First-principles data

formula & space group & theory & result & expt. \\
\hline
C15 CaAl2 & Fd-3m & GGA-PBE & average volume per atom 21.6 Å³ per atom & volume 21.49 Å³/atom (diffraction) \\
hexagonal delafossite CuScO2 & - & r2SCAN+rVV10 & ΔHf -2.62 eV atom⁻¹ & - \\